K4RbCsCl6 (C2/m); PET-OMat-S (machine-learned potential); bulk elastic modulus 15 GPa
SnHfS3 (Pnma); r²SCAN+rVV10; bulk elastic modulus 33 GPa
Rb2Se2O7 (C2/c); DFT (r2SCAN); bulk elastic modulus 22 GPa
Cu3PtMg2 (R-3m); DFT (r2SCAN); bulk elastic modulus 124 GPa
Ca6SeTe5 (C2/m); DFT (r2SCAN); bulk elastic modulus 41 GPa
Ru2W2GeSi7 (P4mm); DFT (PBEsol); bulk elastic modulus 217 GPa
Hf3Te (I-4); DFT (r2SCAN); bulk elastic modulus 122 GPa
Ga11O15N (P1); DFT (r2SCAN); bulk elastic modulus 198 GPa
WIn15Se16S8 (Cm); r²SCAN+rVV10; bulk elastic modulus 19 GPa
Zn3AgPd2 (P4/mmm); DFT (r2SCAN); bulk elastic modulus 135 GPa
Ni4CrZr (F-43m); DFT (r2SCAN); bulk elastic modulus 181 GPa
Ta2NbSiC4 (P3m1); DFT (PBEsol); bulk elastic modulus 213 GPa
Al2S3 (I4_1md), constrained to the Al2Se3 lattice; MACE-MPA-0 (machine-learned potential); bulk elastic modulus 18 GPa
Na2MgSi5O12 (P2/c); DFT (r2SCAN); bulk elastic modulus 130 GPa
α-Sr3P2O8 (R-3m); revPBE; bulk elastic modulus 68 GPa; vs measured: bulk modulus 89.5 GPa (powder, room-temperature synchrotron XRD in multianvil press to 20 GPa)
TiNi9Ga2 (P4/mmm); DFT (r2SCAN); bulk elastic modulus 207 GPa